## Cu5Sc5O13 (space group P1)
DFT-r2SCAN results
C11: 227 GPa
C12: 103 GPa
C13: 99.9 GPa
C22: 327 GPa
C23: 108 GPa
C33: 212 GPa

## BaZrWN4 (space group P21/m)
DFT-r2SCAN results
hole effective mass along the b axis: 0.61 mₑ
m* of holes at 20° from the a-axis: 6.1 mₑ
hole effective mass at 20° from the c* axis: 31 mₑ

## CsGaTe2 (space group C2)
DFT-r2SCAN results
volume per atom: 48.1 Å³/atom
experiment: CsGaTe2 (C2/c): volume = 38.40 Å³/atom (diffraction)

## BaPr2PdO5 (space group P4/mbm)
DFT-r2SCAN results
remark: 4f levels left out
hull distance: 0.0 meV per atom
volumetric mass density: 7.28 g/cm³

## CsNaTiF6 (space group Pbcm)
DFT-r2SCAN results
energy spacing of the two uppermost valence bands: 0.00 eV

## V3O2F5 (space group Immm), at 600 K
r2SCAN+U results
50% thermal conductivity accumulation frequency at 100 nm grain size: 60 cm⁻¹
90% thermal conductivity accumulation frequency at 100 nm grain size: 272 cm⁻¹

## NaDySe2 (space group R-3m)
r2SCAN+rVV10 results
energy spacing of the two uppermost valence bands: 0.00 eV

## BaBiSbO6 (space group P-31c), substitutional N on the O site, in equilibrium with the phases into which the crystal would decompose
r2SCAN with HSE06 band edges results
ΔEf(q = +3) with the Fermi energy at the VBM: 2.32 eV
ΔEf(q = +2) with the Fermi energy at the VBM: 2.97 eV
ΔEf(q = +1) with the Fermi energy at the VBM: 4.47 eV
ΔEf(q = 0) with the Fermi energy at the VBM: 6.61 eV
ΔEf(q = -1) with the Fermi energy at the VBM: 9.02 eV

## Cs2NaErCl6 (space group Fm-3m), holes in the valence band
DFT-HSE06 results
maximum S²σ/τ at 300 K: 28 ×10¹⁰ W/(m K² s)
maximum S²σ/τ at 600 K: 44 ×10¹⁰ W/(m K² s)
maximum S²σ/τ at 900 K: 52 ×10¹⁰ W/(m K² s)

## CsZnI3 (space group Cmc21)
PET-MAD-S 1.6 (machine-learned potential) results
softest optical mode frequency at q = 0 (negative if unstable): 17.87 cm⁻¹

## TiNiCoAl (space group F-43m)
DFT-r2SCAN results
remark: doubtful: a missing or small moment may come from starting with too little spin, or none
softest optical mode frequency at q = 0 (negative if unstable): 160.5 cm⁻¹

## NbNiAu (space group C2/m)
DFT-r2SCAN results
heat of formation: -0.18 eV per atom